DFT results

Compound; Symmetry; System; Theory; Remark; Result; observed
LaAg3Ga2; Cmmm; -; r²SCAN; -; "electric field gradient V_zz at La 5.16 ×10²¹ V/m²; EFG asymmetry parameter η at the La site 0.24; La NQCC (absolute value) 25.7 MHz; maximum lanthanum nuclear quadrupole resonance (NQR) frequency 5.48 MHz; electric field gradient V_zz at Ga 3.52 ×10²¹ V/m²; EFG asymmetry parameter η at the Ga site 0.20"; -
rhombohedral SrThCl6; R-3, No. 148; shear strain of +2.25% between the [11-20] and [0001] directions; RS-DDH; doubtful: the k-points may have missed a band edge, or a crossing of bands; computed direct gap E_g,dir 8.272 eV; -
cubic Au2HfAl; Fm-3m, No. 225; -; r²SCAN; -; "C11 170 GPa; C12 153 GPa; C44 43.7 GPa"; -
La3TiO4Cl5; Pnma; -; r2SCAN + spin-orbit coupling; -; "spin splitting ΔE_VB 0.00 meV; valence-band linear Rashba/Dresselhaus spin-splitting coefficient 0.00 eV Å; spin-splitting energy ΔE (CB) 0.00 meV; spin-splitting strength α in the conduction band 0.00 eV Å"; -
monoclinic KCuHgS2; P2/c, No. 13; -; r2SCAN+rVV10; -; E_form -0.62 eV/atom; -
orthorhombic ErVB4; Pbam, No. 55; -; r²SCAN; -; "C44 227 GPa; C55 223 GPa; C66 238 GPa"; -
hexagonal LaYGa4; P6/mmm, No. 191; -; r²SCAN; -; bulk elastic modulus 78 GPa; -
tetragonal LaPt3P; P4mm, No. 99; -; r²SCAN; -; "average Bader charge of La 1.72 e; average Bader charge of Pt -0.58 e; average Bader charge of P 0.03 e"; -
tetragonal ordered MgIn0.25Ga0.75; P4/mmm, No. 123; -; r²SCAN; -; E_form -0.10 eV/atom; -
V2C; Pnma; -; r²SCAN; -; mean imaginary part of the interband dielectric function from 800 to 2500 nm 46; -
trigonal KBiCdBr6; P-31c, No. 163; -; r2SCAN+rVV10; -; computed bandgap 3.91 eV; -
monoclinic BaRu2O8; C2/m, No. 12; (22-1)-oriented surface; r²SCAN; -; E_vac − E_F 6.05 eV; -
rhombohedral Sc3RhS6; R-3, No. 148; -; r²SCAN; -; "C11 135 GPa; C12 40.5 GPa; C13 52.4 GPa; C33 124 GPa; C44 56.3 GPa; C14 -2.5 GPa"; -
rhombohedral SrTiO3; R-3c, No. 167; -; HSE; -; "ε_∞ 5.08; n 2.25; birefringence δ 0.003; reflectivity below the band gap 0.149; electronic dipole polarizability 8.20 Å³ per formula unit"; "SrTiO3 (Pm-3m): electronic permittivity = 6.1 (from refractive index squared), refractive index = 2.409 (single crystal, at 589 nm, Verneuil boule); SrTiO3 (phase not stated): size of the birefringence = 0.0024 (single crystal, fully 18O-substituted, approximate low-temperature maximum, under 1.40 kV/cm along [110], rotating analyzer)"
ZnV2O4; P1; -; r2SCAN+U; -; "mean Zn Bader volume 9.0 Å^3; mean V Bader volume 8.5 Å^3; mean O Bader volume 12.3 Å^3"; -
cubic NaCa4B3N6; Im-3m, No. 229; -; r²SCAN; -; E_form -1.28 eV/atom; -
cubic PtAsP; P2_13, No. 198; -; r²SCAN; -; E_form -0.68 eV/atom; -
triclinic Rb2Rh(NO3)5·H2O; P-1, No. 2; -; r²SCAN; -; "number of 1s electrons per hydrogen atom in filled states 0.4; DOS-weighted average of E − E_VBM over occupied H 1s states -8.17 eV; number of 2p electrons per oxygen atom in filled states 4.5; DOS-weighted average of E − E_VBM over occupied O 2p states -3.78 eV"; -
tetragonal InBi; P4/nmm, No. 129; -; HISS; -; computed bandgap 0.00 eV; -
ReSi; P213; -; GGA-PBEsol; -; average volume per atom 13.5 A^3/atom; volume = 13.61 Å³/atom (diffraction)
orthorhombic La3Ni2Al3; Cmcm, No. 63; -; r²SCAN; -; "energy width ΔE of the hyperbolic window 0.00 eV; mean imaginary part of the interband dielectric function from 800 to 2500 nm 43"; -
trigonal MgGa2Te2S2; P-3m1, No. 164; -; r2SCAN+rVV10; -; E_form -0.88 eV/atom; -
orthorhombic In2Se3; Imm2, No. 44; Se interstitial (Se(i)), under the most favorable growth conditions for the defect; r2SCAN+rVV10 with HSE06 band edges; further charges may be stable; "formation energy E_f of the defect with charge 0 for a Fermi level at the top of the valence band 0.90 eV; formation energy E_f of the defect with charge -1 for a Fermi level at the top of the valence band 2.82 eV"; -
orthorhombic NbCoAs; Pnma, No. 62; -; r²SCAN; -; "largest atom-resolved magnetic moment 0.84 μ_B; μ_0M 0.23 T; modulus of the electron spin polarization P(E_F) 6 %; E(lowest non-FM order) − E(FM) 23 meV per magnetic atom"; -